Computed values

CsCl-type LuZn was studied in r2SCAN, where its volume equals 20.7 Å³/atom. In the lab, it shows a volume of 21.27 Å³/atom (diffraction).
Within PBEsol, NiPd$_2$PtSi$_4$ (Pm, no. 6) (under uniaxial strain of +1% in the [100] direction) is found to have a volume of 14.0 Å³/atom.
zinc selenide (under biaxial strain of +1% in the (001) plane) was studied in PBE, where its volume equals 23.8 Å³/atom. Measurements on unstrained ZnSe (F-43m) find a volume of 22.55 Å³/atom (diffraction).
A15 Mo3Pt (Pm-3n) was studied in PBEsol, where its volume equals 15.2 Å³/atom. Experiment gives it a volume of 15.50 Å³/atom (diffraction).
Heusler Pd$_2$ScSn was studied in PBEsol, where its volume equals 17.1 Å³/atom. Experimentally, it has a volume of 17.19 Å³/atom (diffraction).
indium nitride was studied in r2SCAN, where its volume equals 15.6 Å³/atom. As measured, it has a volume of 15.39 Å³/atom (diffraction).
cadmium telluride (under biaxial strain of +3% in the (001) plane) was studied in PET-OMAD-S (machine-learned potential), where its volume equals 34.8 Å³/atom. In the lab, unstrained CdTe (F-43m) shows a volume of 34.01 Å³/atom (diffraction).
NaCl-type yttrium monosulfide (under uniaxial strain of -1% in the [110] direction) was studied in PBEsol, where its volume equals 20.3 Å³/atom. In experiments on unstrained YS (Fm-3m), the volume is 20.65 Å³/atom (diffraction).